Simulation summary

Compound, Space group, System, Theory, Remark, Result, measured
CoTiO3, R-3, -, GGA-PBE, -, density 4.96 g/cm³; energy above competing phases 110 meV/atom; cohesive energy 6.01 eV/atom, "density = 4.986 g/cm³ (ilmenite type, 298 K, X-ray diffraction)"
SnGeSe4, "C2/m, No. 12", "freestanding sheet, 1L", PBE+D3(BJ), -, cleavage energy 0.37 J/m², -
alpha-SnS, -, -, r²SCAN+rVV10, -, "lowest optical vibration at Γ 42 cm⁻¹; highest vibration at Γ, with the longitudinal shift 292 cm⁻¹; mean frequency of the polar vibrations 165 cm⁻¹", -
ZrTaAl2, "P4/mmm, No. 123", -, PET-OMAD-S (machine-learned potential), -, lowest optical phonon at the zone centre (negative if imaginary) 113.6 cm⁻¹, -
L12 ScPt3, -, -, GGA-PBEsol, -, bulk modulus 229 GPa, -
Ba2SrI6, P-6, -, r²SCAN+rVV10, -, net moment 0.00 μB per atom, -
CaCrF4, "P4/mcc, No. 124", -, r²SCAN, -, largest atomic moment 2.83 μB; magnetisation 0.00 T; lead of parallel spins over the best other order -235 meV per magnetic atom, -
D022 TiAl3, I4/mmm, -, LDA, -, volume 15.0 Å³ per atom, -
Li3Cr2O5, "P1, No. 1", -, r²SCAN+U, -, energy of formation -2.29 eV per atom, -
Eu2O2I, "P-3m1, No. 164", -, r²SCAN, -, density 7.02 g/cm³; cohesive energy 5.15 eV/atom; states at Fermi level 1.75 per eV per atom, -
half-Heusler ErPtSb, -, -, HSE, 4f levels left out, calculated least direct gap 0.67 eV, -
LuYIr2, "Fm-3m, No. 225", -, GGA-PBEsol, -, density 14.33 g/cm³; states at Fermi level 0.38 per eV per atom, -
SnBr2, "Pnnm, No. 58", -, HSE, -, calculated least direct gap 2.31 eV, "SnBr2 (Pnma): band gap = 3.4 eV (powder, 300 K, diffuse reflectance)"
Ge(111) terminated with 2/3 ML CH3 and 1/3 ML SiH3 under +0.5% strain, -, -, HSE, -, ionisation potential 4.13 eV, -
Fe3AsO6, "P1, No. 1", -, r²SCAN+U, -, energy of formation -1.54 eV per atom, -
MgNiCu4H4, "Cmmm, No. 65", -, r²SCAN, -, net moment 0.00 μB per atom, -